hexagonal BN [P-6m2] by DFT-LDA (remark: without LO-TO splitting) -> highest optical phonon frequency at Γ 1382 cm-1; vs expt.: BN (hexagonal, AA' stacking, P63/mmc): highest zone-centre phonon 1367 cm⁻¹ (infrared spectroscopy)
orthorhombic CaFeInO₄ [Cmcm] by r²SCAN+U -> E_hull 128 meV per atom, crystallographic density Dx 4.65 g/cc
monoclinic PdInBi₃ [C2/m] by r²SCAN+rVV10 -> ħω_p (intraband, unscreened) 4.29 eV, minimum principal-axis bare plasma energy ħω_p,min 3.56 eV, lowest-energy plasmon 11.53 eV, −ε′/ε″ (633 nm) 0.40, solar absorptance at zero transmittance 30 %, luminous transmittance T_lum for a 10 nm thin film 14 %
tetragonal ScRhCuSi₂ [I-4m2] by r2SCAN meta-GGA -> R at λ = 450 nm 40 %, R at λ = 550 nm 50 %, R at λ = 633 nm 52 %, R at λ = 650 nm 52 %
orthorhombic WPd₄Au [Pmmm] by r2SCAN meta-GGA -> ħω_p (intraband, unscreened) 5.16 eV, minimum principal-axis bare plasma energy ħω_p,min 3.91 eV, lowest-energy plasmon 23.41 eV, −ε′/ε″ (633 nm) 0.14, solar absorptance at zero transmittance 34 %, luminous transmittance T_lum for a 10 nm thin film 14 %
BaFe2Nb2O9 [Fmm2] by r²SCAN+U -> net magnetic moment μ 0.0 μ_B/atom
triclinic C₇H₁₃CoN₁₂ [P-1] by r²SCAN+rVV10 -> electron effective mass at 18° from the c axis 14 m_e, me* at 5° from [110] 32 m_e
HfPt4Zn2Ga [P4/mmm] by r2SCAN meta-GGA -> lightness (L*) 76, a* (CIELAB colour) -2, CIELAB b* (+ yellow, − blue) 2, C* (CIELAB color) 3
MgCdPbSiPAs3 [P1] by LAK -> electron effective mass 0.08 m_e
Ca8PdZn2 [C2/m] by r2SCAN meta-GGA -> dNN(Ca–Zn) 3.05 Å, dNN(Ca–Pd) 3.07 Å
tetragonal Zn₄Ag₃ [I4/mmm] by GGA-PBEsol -> V/N 15 Å³/atom
Ba2GeTe2Se2 [P21/m], F on Se's site, in the growth that favours it most by r²SCAN+rVV10 with HSE06 band edges (remark: further charges may be stable) -> ΔEf(q = +1) with the Fermi energy at the VBM 0.61 eV, ΔEf(q = -1) with the Fermi energy at the VBM 2.47 eV
rhombohedral Dy₆IrO₁₂ [R-3] by r2SCAN meta-GGA -> effective hole mass parallel to the ab plane 4.1 m_e, hole eff. mass (c direction) 6.1 m_e
LiCeCu2P2 [P-3m1], (0001) surface by r2SCAN meta-GGA (remark: on (0001), N next to Cu and Li, H to Cu and P) -> dissociation barrier of adsorbed NH₃ (r2SCAN) 1.50 eV, NH₃ dissociation barrier starting from the gas-phase molecule at the r2SCAN level 0.78 eV, NH₃ dissociated-state energy with the fragments next to each other (r2SCAN meta-GGA) 0.61 eV, ETS for NH₃ dissociation in r2SCAN 0.784 eV
orthorhombic Sr₂Al₆O₁₁ [Pnnm], neutral O-site vacancy, 8h site at (0.0, 0.65, 0.32), O-rich conditions by r2SCAN meta-GGA -> formation energy before relaxation 6.82 eV, change in total magnetic moment 0.0 Bohr magnetons
chalcopyrite CuAlTe₂, temperature: 300 by r2SCAN meta-GGA -> κL along the highest-κ direction at 300 K (r2SCAN, BTE) 9.85 W/(m K), isotope-pure κph at T = 300 K, averaged over directions (BTE, r2SCAN) 10.03 W/(m K), 4-phonon to total scattering rate ratio for heat-carrying modes (phonon BTE, r2SCAN, 300 K) 16.1 %, MFP below which phonons contribute 50% of κ_lat at 300 K (r²SCAN, BTE) 150.1 nm, lattice thermal conductivity along the a axis at 300 K from the Boltzmann transport equation with r2SCAN 9.85 W/(m K), κ_lat,b (300 K, BTE, r2SCAN) 9.85 W/(m K); vs expt.: thermal conductivity 0.032 W/(cm K) (chalcopyrite)
B4As3P [Pmn21], (010) surface by r²SCAN+rVV10 -> surface formation energy 1.5 J/m^2
orthorhombic NbGaSi [Fdd2] by r²SCAN+D4 -> crystallographic density Dx 6.86 g/cc, ΔE vs. competing phases 98 meV per atom, total density of states (TDOS) at EF 0.30 per eV per atom
Sc4Bi2SbTe [P2/m] by r²SCAN+rVV10 -> imaginary part of the dielectric constant due to interband transitions at 0.5 eV 6.6, imaginary part of the dielectric constant due to interband transitions at 0.75 eV 8.9, imaginary part of the dielectric constant due to interband transitions at 1 eV 10, imaginary part of the dielectric constant due to interband transitions at 1.25 eV 11, imaginary part of the dielectric constant due to interband transitions at 1.5 eV 11, imaginary part of the dielectric constant due to interband transitions at 2 eV 13
orthorhombic ZrIr [Cmcm] by r2SCAN meta-GGA -> slope of ω(P) for the highest-energy phonon 1.9 cm-1/GPa, mode Grüneisen parameter γ(ω_max) 1.56, minimum mode Grüneisen parameter for frequencies at or above 50 cm-1 1.0, B0 200 GPa
monoclinic Pt₅Cu₇ [Cm], -1.5% biaxial strain parallel to (001) by vdW-DF-C09 -> calculated energy band gap 0.0 eV
orthorhombic NaAlCrF₆ [Imma] by r²SCAN+U -> effective valence band density of states (300 K) 1.2e+21 per cm³, spacing between the uppermost valence band and the next one of like spin 0.00 eV
tetragonal SrMgF₄ [I4₁/a] by r2SCAN meta-GGA -> E_hull 65 meV per atom, atomization energy per atom 5.14 eV/atom, crystallographic density Dx 3.68 g/cc; vs expt.: SrMgF4 (Cmcm): density 3.9 g/cm³ (X-ray density, X-ray powder diffraction)
orthorhombic CaNiGe₂(1 3 1) surface [Cmcm], NSP calculation by r2SCAN meta-GGA -> E_vac − EF 4.0 eV